Q: What does r2SCAN with spin–orbit coupling give for C10H12N8S2Zn (space group C2/c)?
A: The magnitude of the valence-band spin splitting is 0.00 meV, the valence-band linear Rashba/Dresselhaus spin-splitting coefficient is 0.00 eV Å, the conduction-band spin splitting is 0.00 meV and the conduction-band spin-splitting coefficient α is 0.00 eV Å.

Q: What does r2SCAN give for Ti₂ScB₂N₂ (space group #166) (spin-orbit: if heavy)?
A: The ρ(300 K) for 8 nm × 8 nm wire (r2SCAN, SOC-corrected where applicable) is 29.7 μΩ·cm.

Task: estimate the HSE06 result for NbPb₂ScO₆ (space group #38).
Answer: computed direct band gap 3.854 eV
In experiments on NbPb2ScO6 (alloy, Pm-3m), the band gap is 3.2 eV (optical absorption edge).

Task: estimate the HSE06 result for CrAlGa₂Se₆ (space group #15).
Answer: computed min. direct gap 1.58 eV

Task: estimate the r2SCAN result for Pt₂IrLa₄ (space group #12).
Answer: mean Bader basin volume V_Bader of La 27.2 Å³, mean Bader basin volume V_Bader of Ir 34.0 Å³ and mean Bader basin volume V_Bader of Pt 33.4 Å³

Q: What does BLYP give for PbSiO₃ (space group #13)?
A: The length of lattice vector a is 11.573 Å, the b is 7.295 Å, the cell parameter along the c axis is 13.457 Å and the crystallographic angle β is 119.58 deg.
As measured, PbSiO3 (P2/c) has a = 11.195, b = 7.037 Å (single crystal, single-crystal X-ray diffraction, on the paper's own axes).

Task: estimate the vdW-DF-C09 result for SnZnCs₂Te₄ (space group #121).
Answer: formation energy from the elements -0.72 eV/atom

Task: estimate the HSE06 result for a configurationally random alloy of Sr₃Si₀.₈₇₅Ge₀.₁₂₅O (space group #62).
Answer: computed band gap in the presence of spin-orbit coupling 0.67 eV, computed band gap bowing parameter 0.10 eV and band gap bowing with SOC 0.21 eV

Q: What does HSE06+D3 give for pyrite-type RuO₂ (remark: in its own antiferromagnetic order)?
A: The total magnetic moment per atom is 0.00 μB/atom.

Task: estimate the r2SCAN with HSE06 band edges result for an erbium atom occupying a mercury lattice site in ZnHgS₂ (space group #115) (growth conditions most conducive to defect formation).
Answer: E_form (EF at midgap) 0.73 eV

Q: What does HSE06 with spin–orbit coupling give for electrons in InGa2Sb3 (space group Cc)?
A: The (S²σ/τ)_max at room temperature is 13 ×10¹⁰ W/(m K² s), the (S²σ/τ)_max at T = 600 K is 34 ×10¹⁰ W/(m K² s) and the (S²σ/τ)_max at T = 900 K is 57 ×10¹⁰ W/(m K² s).

Q: What does r2SCAN give for BiYO₄ (space group #15) (600 K)?
A: The cutoff frequency for 50% of the phonon heat transport in 100 nm grains is 73 cm^-1 and the cutoff frequency for 90% of the phonon heat transport in 100 nm grains is 365 cm^-1.

Q: What does PBE0 give for a fluorine atom occupying an oxygen lattice site paired with a boron atom occupying a magnesium lattice site in MgO (space group #225) (remark: B_Mg–F_O(-2) can rearrange into a lower defect; B_Mg–F_O can rearrange into a lower defect; at or just beyond a band edge in HSE06)?
A: The (-1/-2) level relative to the valence band maximum is 6.99 eV and the (-1/-2) level's depth below the conduction band minimum is 0.29 eV.

Task: estimate the r2SCAN with spin–orbit coupling result for Pt₂RhNi (space group #65).
Answer: m_orb(Pt) for M ∥ a 0.049 μ_B

Q: What does r2SCAN+U give for CuPtTeO6 (space group C2/c)?
A: The E above hull is 23 meV/atom, the D_calc is 7.90 g cm⁻³ and the E_form (SOC) is -0.904 eV/atom.

Task: estimate the r2SCAN result for WRu3 (space group Pmm2).
Answer: DOS at EF with SOC 0.85 per eV per atom and atomisation energy per atom including spin-orbit effects 6.48 eV/atom

Q: What does LDA give for Pt₂PdAsTe (space group #11) (remark: doubtful: it includes the strain energy of another functional's geometry)?
A: The formation energy from the elements is -0.11 eV/atom.

Task: estimate the PBEsol result for NbTaMo4 (space group Cmmm).
Answer: lowest optical phonon frequency at Γ (imaginary shown as negative) 163.2 cm^-1, λ 0.215 and electron mean free path λ (300 K) 21.26 nm

Task: estimate the HISS+SOC result for PtAs₂ (space group #205).
Answer: V/N 17.6 Å³ per atom
Measurements on PtAs2 (Pa-3) find a volume of 17.70 Å³/atom (diffraction).

Task: estimate the r2SCAN result for the (110) face of KHg2-type Al₂Sr (Al termination above Sr).
Answer: vertical relaxation of surface aluminum (negative towards the centre of the slab) -0.54 Å

Task: estimate the HSE06 result for a lanthanum atom occupying an aluminum site in melt-quenched amorphous Al₂₅Si₁₂.₅O₆₂.₅ (at.%) (mean across sites) (remark: this method failed its lab check; a learned potential made the glass; HSE06 spreads holes too much in silica; the carrier often lies away from the defect).
Answer: acceptor ionization energy (0/-1) 5.42 eV and (0/-1) level's depth below the conduction band minimum 0.31 eV

Q: What does PBEsol give for the (010) face of TaLi₂O₃ (space group #12) (8.8 Å thick film)?
A: The E_vac − E_VBM is 3.90 eV.

Task: estimate the r2SCAN result for ZnPtY (space group #63).
Answer: bulk modulus B0 114 GPa

Task: estimate the PBEsol result for MoCrSm₂O₈ (space group #119) (uniaxial strain ∥ [001]: +3%).
Answer: length of lattice vector a 7.311 Å, cell parameter along the c axis 6.666 Å, D_calc 5.374 g cm⁻³, average distance from each atom to its closest neighbor 1.843 Å, shortest Cr–neighbor distance in the first coordination shell 1.699 Å and distance from chromium to the furthest atom in its first coordination sphere 1.699 Å